formula  symmetry  case  experiment  method  remark  result
Ba3Ca2Mg7  R-3m  -  -  DFT-r2SCAN  -  electric field gradient V_zz at Ca -0.98 ×10²¹ V/m²; calcium electric field gradient (EFG) asymmetry parameter 0.00; Ca NQCC (absolute value) 0.965 MHz; highest Ca NQR frequency 0.207 MHz
Sr3Sn2  P4/mbm  -  -  DFT-r2SCAN  -  total spin moment (SOC included) 0.37 μB per formula unit
C12H12N2O7  P2_12_12  -  -  r²SCAN+rVV10  -  calculated bandgap 3.1 eV
SrGaTeO5  C2/c  -  -  DFT-r2SCAN  -  Fermi-level density of states 0.084 per eV per atom
TiNb11  Cmmm  -  -  DFT-r2SCAN  -  formation energy per atom 0.0 eV per atom
Ni3Si0.75Ge0.25  Pm-3m  random mixed crystal  -  DFT-r2SCAN  -  E_mix 1.7 meV atom⁻¹; regular-solution interaction parameter 0.036 eV per shared site; mass per unit volume 8.47 g/cm3; (V − V_Vegard)/V_Vegard 0.0 %
SiO2  P6322  -  SiO2 (P42/mnm): optical gap 8.75 eV (single crystal, 290 K, optical absorption threshold)  GW (G₀W₀@r²SCAN)  -  calculated E_g^dir 9.49 eV; spectral weight of the quasiparticle peak at the VBM 0.83; spectral weight of the quasiparticle peak at the CBM 0.89
Ge(110)/rhombohedral BaTiO3(11-20) interface  -  -  the interface of Ge with BaTiO3: conduction band offset 0.1 eV (in size, approximate; epitaxial a-axis film on Ge with half-monolayer Sr template)  r²SCAN+rVV10 with HSE06 band edges  -  valence band offset of Ge with respect to BaTiO3 3.66 eV; conduction band offset of Ge with respect to BaTiO3 0.66 eV
HfTiGeO6  P2_1/c  -  -  DFT-r2SCAN  -  volume 10 Å³ per atom
CuCd2(AsO4)2  P-1  -  -  r²SCAN+U  -  electric field gradient V_zz at Cu -10.5 ×10²¹ V/m²; copper electric field gradient (EFG) asymmetry parameter 0.04; Cu NQCC (absolute value) 55.7 MHz; highest Cu NQR frequency 27.8 MHz; electric field gradient V_zz at Cd 7.30 ×10²¹ V/m²; cadmium electric field gradient (EFG) asymmetry parameter 0.61
Cd3PFI2  Pm  -  -  DFT-PBEsol  without LO-TO splitting  highest-frequency Γ mode without LO–TO splitting 342 cm^-1
Cd3SbI3  Pm  -  -  DFT-r2SCAN  -  a-axis lattice constant 7.667 Å; b lattice parameter 4.765 Å; lattice parameter c 7.975 Å; mass per unit volume 4.788 g/cm3; mean nearest-neighbour distance 2.813 Å; β (conventional cell) 91.52 deg
TiPtGe(100) on a CdSiAs2(101) substrate, coincidence cell 2  -  -  -  r²SCAN+rVV10  -  work of separation 1.64 J/m2; smallest cross-interface atomic separation 2.33 Å; interfacial dipole 0.0711 eV
NiAuBi  F-43m  -  -  DFT-r2SCAN  -  mean net atomic charge of Ni from Bader analysis 0.02 e; mean net atomic charge of Au from Bader analysis -0.51 e; mean net atomic charge of Bi from Bader analysis 0.49 e
YTi5Pt5AuGe6  Pmm2  -  -  DFT-PBEsol  -  formation energy per atom -0.8 eV per atom
Zr5Ga4  P6_3/mcm  substitutional Hf impurity at the Zr site (14-fold site), 1 of 20 replaced  -  HSEsol  -  mean density of states in a window of roughly ±0.4 eV centred on E_F 0.674 states/eV per atom
Y3ZnAl2  P-3m1  -  -  DFT-r2SCAN  -  bare Drude plasma energy 3.16 eV; lowest principal unscreened plasma frequency 3.07 eV; lowest bulk plasmon energy 13.28 eV; absorptance averaged over the solar spectrum in the opaque limit 44 %; light transmittance τ_v of a 10 nm layer 18 %; width of the hyperbolic frequency range 0.00 eV
Ag2Ga2SeS3  C2  -  -  DFT-r2SCAN  -  per-axis rms displacement of Ag atoms from equilibrium at 298 K 0.173 Å; per-axis rms displacement of Ga atoms from equilibrium at 298 K 0.108 Å; per-axis rms displacement of Se atoms from equilibrium at 298 K 0.119 Å; per-axis rms displacement of S atoms from equilibrium at 298 K 0.116 Å
ZrNi5Zn7  Imm2  -  -  DFT-r2SCAN  -  Fermi-level density of states 0.54 per eV per atom
K2NaPbF8  P2/m  -  -  DFT-r2SCAN  -  number of electrons in occupied 2p states per F atom 5.6; occupied F 2p band center relative to the valence band maximum -1.05 eV
VFe2Ni  R-3m  on the lattice of MnFe2Ni  -  DFT-PBEsol  -  lowest optical phonon frequency at Γ (imaginary shown as negative) 29.84 cm^-1
Cr3Al  Fm-3m  -  -  DFT-r2SCAN  -  fully spin-polarised energy range at the top of the valence band 0.06 eV; CBM offset between the two spin channels 0.19 eV
FeSb3(PO4)4  Pm  -  -  r²SCAN+U  -  size of the spin moment per iron atom with spin-orbit interaction included 3.91 Bohr magnetons
SrRuF6  P-1  -  -  DFT-r2SCAN  Some of its fitted couplings may be false, so none of these values can be relied on  Curie-Weiss temperature θ_CW 0.44 K